Simulation summary

r²SCAN gives Fe4Co8GaGe3 in R-3m a volume of 11.5 Å3/atom.
r²SCAN predicts that Sr2Si3Al in No. 187 has a volume of 23.9 Å3/atom.
PBEsol predicts that Sr2N2F in C2/c (remark: doubtful: two programs disagree under PBEsol) has a volume of 17.4 Å3/atom.
r²SCAN gives Ca4SiP4 in P42/nmc a volume of 23.2 Å3/atom.
PBEsol predicts that Ti2Zn2InGa in P-6m2 has a volume of 16.0 Å3/atom.
r²SCAN predicts that seligmannite (PbCuAsS3) has a volume of 23.2 Å3/atom. As measured, it has a volume of 22.49 Å³/atom (diffraction).
rev-vdW-DF2 predicts that NbWSe2Te2 in No. 156 has a volume of 23.7 Å3/atom.
r²SCAN predicts that K2CeUN4 in No. 10 has a volume of 17.5 Å3/atom.
PET-OMAD-S+D3(BJ) (machine-learned potential) predicts that C10H6Cl2N2S2 in P-1 (at 1 GPa) has a volume of 11.1 Å3/atom. As measured, C10H6Cl2N2S2 (P-1) at ambient pressure has a volume of 12.72 Å³/atom (153 K, diffraction).
PET-OMat-S (machine-learned potential) gives Ag3Cu3Ga2 in No. 47 a volume of 15.1 Å3/atom.
r²SCAN predicts that WCr2PtC in No. 123 ((001) plane strained biaxially by +1%) has a volume of 12.9 Å3/atom.
r2SCAN+rVV10 predicts that ZrCl2 in No. 2 has a volume of 23.6 Å3/atom. Experimentally, ZrCl2 (R3m) has a volume of 21.33 Å³/atom (diffraction).
GFN1-xTB (tight binding) predicts that GaAl3P2As2 in No. 38 has a volume of 21.8 Å3/atom.
PET-OMAD-S (machine-learned potential) gives BaMgZnAl in No. 216 (P = 1.5 GPa) a volume of 24.1 Å3/atom.
HSE06 gives CaSnO3 in Pnma a volume of 12.3 Å3/atom. Measurements on it find a volume of 12.42 Å³/atom (diffraction).
r²SCAN predicts that VCu5Al2 in No. 123 has a volume of 12.6 Å3/atom.
PBEsol predicts that ZnSeF in No. 5 ((001) plane strained biaxially by +1.6%) has a volume of 21.4 Å3/atom.
r²SCAN predicts that CrNiAs2 in No. 164 has a volume of 15.3 Å3/atom.
PBEsol predicts that stannite Cu2HgGeS4 ((100) plane strained biaxially by +2%) has a volume of 19.9 Å3/atom. As measured, unstrained Cu2HgGeS4 (I-42m) has a volume of 19.84 Å³/atom (diffraction).
r²SCAN predicts that RbUOsO6 in No. 74 has a volume of 16.7 Å3/atom.
WC predicts that HfCuRhIn in No. 216 has a volume of 16.4 Å3/atom.
r2SCAN+rVV10 gives ZnHg5Se2Te4 in No. 8 (P = 2 GPa) a volume of 30.4 Å3/atom.
PBEsol gives Rh in No. 225 a volume of 13.5 Å3/atom. As measured, it has a volume of 13.75 Å³/atom (diffraction).
MACE-MPA-0 (machine-learned potential) gives KBaSrO6I in No. 146 a volume of 19.0 Å3/atom.